C<sub>18</sub>H<sub>14</sub>CuN<sub>8</sub> in No. 2 by r2SCAN+rVV10 → isochoric heat capacity (50 K) 115 J/(mol K), isochoric heat capacity (100 K) 205 J/(mol K), isochoric heat capacity (200 K) 328 J/(mol K), isochoric heat capacity (298 K) 430 J/(mol K), isochoric heat capacity (600 K) 660 J/(mol K), isochoric heat capacity (1000 K) 812 J/(mol K)
Zn-alloyed AgIn (Zn site fraction 3/10 on the Ag sublattice) by DFT-r2SCAN (remark: it fails the test of stability) → volume change on forming from the elements -1.33 %, heat of formation 0.0294 eV/atom, energy above competing phases 0.072 eV/atom
CaRuCoAs<sub>2</sub> in No. 119 by PBEsol+DMFT → electronic heat capacity coefficient γ 6.930 mJ/(mol K²)
ordered V<sub>2</sub>NbMo<sub>0.5</sub>W<sub>0.5</sub>Te<sub>8</sub> in No. 38 by PBEsol+DMFT → electronic heat capacity coefficient γ 57.49 mJ/(mol K²)
glassy Zr<sub>0.63</sub>Hf<sub>0.37</sub>O<sub>2</sub> by r2SCAN+rVV10 (remark: a learned potential made the glass) → vibrational entropy at 300 K 2.33 k_B per atom, zero-point energy 67.9 meV/atom
RhPTe in No. 198 by DFT-r2SCAN → isochoric heat capacity (50 K) 12.3 J/(mol K), isochoric heat capacity (100 K) 36.6 J/(mol K), isochoric heat capacity (200 K) 59.7 J/(mol K), isochoric heat capacity (298 K) 67.2 J/(mol K), isochoric heat capacity (600 K) 72.9 J/(mol K), isochoric heat capacity (1000 K) 74.1 J/(mol K)
Hf<sub>3</sub>Zr<sub>3</sub>MnInBi in No. 174, 1 + 1 superlattice by PBEsol+DMFT → electronic heat capacity coefficient γ 23.598 mJ/(mol K²)
CaRuO<sub>3</sub> in No. 63 by DFT-r2SCAN → vibrational entropy (50 K) 2.5 J/(mol K), vibrational entropy (100 K) 15.5 J/(mol K), vibrational entropy (200 K) 52.5 J/(mol K), vibrational entropy (298 K) 87.0 J/(mol K), vibrational entropy (600 K) 162.5 J/(mol K), vibrational entropy (1000 K) 223.5 J/(mol K)
Sc<sub>3</sub>PtZn in No. 63 by DFT-r2SCAN → energy above hull 88 meV/atom, cohesive energy 4.55 eV/atom, states at Fermi level 0.64 per eV per atom, unenhanced Sommerfeld coefficient 7.60 mJ/(mol K²), density 6.80 g/cm³, formation energy with spin-orbit coupling -0.699 eV/atom
GdCoGe in No. 62 by DFT-r2SCAN → energy above hull 37 meV/atom, cohesive energy 4.79 eV/atom, states at Fermi level 0.48 per eV per atom, unenhanced Sommerfeld coefficient 3.39 mJ/(mol K²), density 8.75 g/cm³
TaCo<sub>2</sub>Ga in No. 225 by PBEsol+DMFT → electronic heat capacity coefficient γ 21.736 mJ/(mol K²)
W2V2STe7 in P3m1 by PBEsol+DMFT → electronic heat capacity coefficient γ 46.21 mJ/(mol K²)
hcp Ru in No. 194 by DFT-r2SCAN → vibrational entropy (50 K) 1.0 J/(mol K), vibrational entropy (100 K) 6.6 J/(mol K), vibrational entropy (200 K) 18.8 J/(mol K), vibrational entropy (298 K) 27.6 J/(mol K), vibrational entropy (600 K) 44.3 J/(mol K), vibrational entropy (1000 K) 56.9 J/(mol K); vs lab value: standard entropy = 28.5 J/(mol K) (298.15 K, evaluated compilation)
NaLiBe<sub>3</sub>O<sub>4</sub> in No. 87 by r2SCAN, harmonic, at constant volume → harmonic heat capacity at 298 K by r2SCAN 136.8 J/(mol K)
Ba<sub>2</sub>SiS in No. 63 by r2SCAN+rVV10 → energy above hull 46 meV/atom, cohesive energy 4.54 eV/atom, states at Fermi level 0.21 per eV per atom, unenhanced Sommerfeld coefficient 2.04 mJ/(mol K²), density 4.27 g/cm³
Ta<sub>5</sub>Ge<sub>3</sub> in No. 140 by DFT-r2SCAN → isochoric heat capacity (50 K) 56.0 J/(mol K), isochoric heat capacity (100 K) 126.4 J/(mol K), isochoric heat capacity (200 K) 174.4 J/(mol K), isochoric heat capacity (298 K) 187.2 J/(mol K), isochoric heat capacity (600 K) 196.8 J/(mol K), isochoric heat capacity (1000 K) 198.4 J/(mol K)